| Compound | Space group | lab value | Functional | Result |
|---|---|---|---|---|
| AlAgMg4 | I422 | - | DFT (r2SCAN) | bandwidth of hyperbolic dispersion 0.00 eV; average interband ε₂ between 800 and 2500 nm 63 |
| GaTi2 | P63/mmc | formation enthalpy -117 kJ/mol (by high-temperature direct synthesis calorimetry) | revTPSS | ΔEf -0.47 eV/atom |